First-principles data

cubic perovskite CsCdF3 (space group Pm-3m) by r2SCAN meta-GGA -> first-order pressure coefficient of the electronic gap 34.6 meV/GPa, calculated volumetric deformation potential of the energy gap -2.26 eV, calculated direct-gap volume deformation potential aV -6.74 eV, modulus of hydrostatic compression 65.3 GPa; vs experiment: bulk modulus 63.31 GPa (perovskite (cubic), 298 K, adiabatic, ultrasonic pulse)
SrRhIrO6 (space group P312) by r2SCAN meta-GGA -> vibrational Helmholtz energy A_vib at 50 K 65 meV atom⁻¹, vibrational Helmholtz energy A_vib at 100 K 63 meV atom⁻¹, vibrational Helmholtz energy A_vib at 200 K 53 meV atom⁻¹, vibrational Helmholtz energy A_vib at 298 K 35 meV atom⁻¹, vibrational Helmholtz energy A_vib at 600 K -55 meV atom⁻¹, vibrational Helmholtz energy A_vib at 1000 K -230 meV atom⁻¹
sodium metaphosphate (space group P21/c) by r2SCAN meta-GGA -> mean atomic volume 13.4 Å3/atom; vs experiment: NaPO3 (Pnma): volume 13.46 Å³/atom (diffraction)
Y4As2O (space group I4/mmm) by r2SCAN meta-GGA -> heat of formation -1.70 eV per atom
K3BP2 (space group C2/c), positive charge carriers (holes) by HSE06 + SOC -> S (900 K, doping 1e+18 cm⁻³) 749 uV/K, S (900 K, doping 1e+19 cm⁻³) 551 uV/K, S (900 K, doping 1e+20 cm⁻³) 354 uV/K, S (900 K, doping 1e+21 cm⁻³) 167 uV/K
2H-tungsten(IV) selenide (space group P63/mmc), O_Se-N_Se associate by HSE06 hybrid DFT (remark: shallow levels aren't counted) -> upper limit of the stable charge-state range 0 e, lowest stable charge state q_min -1 e
WNi8Pt3 (space group Pm) by r2SCAN meta-GGA -> W 5d electron count per atom (filled states) 5.0, centre of gravity of the occupied W 5d states with respect to the Fermi energy -3.59 eV, Ni 3d electron count per atom (filled states) 8.8, centre of gravity of the occupied Ni 3d states with respect to the Fermi energy -2.11 eV, Pt 5d electron count per atom (filled states) 9.0, centre of gravity of the occupied Pt 5d states with respect to the Fermi energy -4.11 eV
Rb3NaMn2Br9 (space group P-3m1) by HSE06 hybrid DFT -> calculated band gap in one spin channel 4.45 eV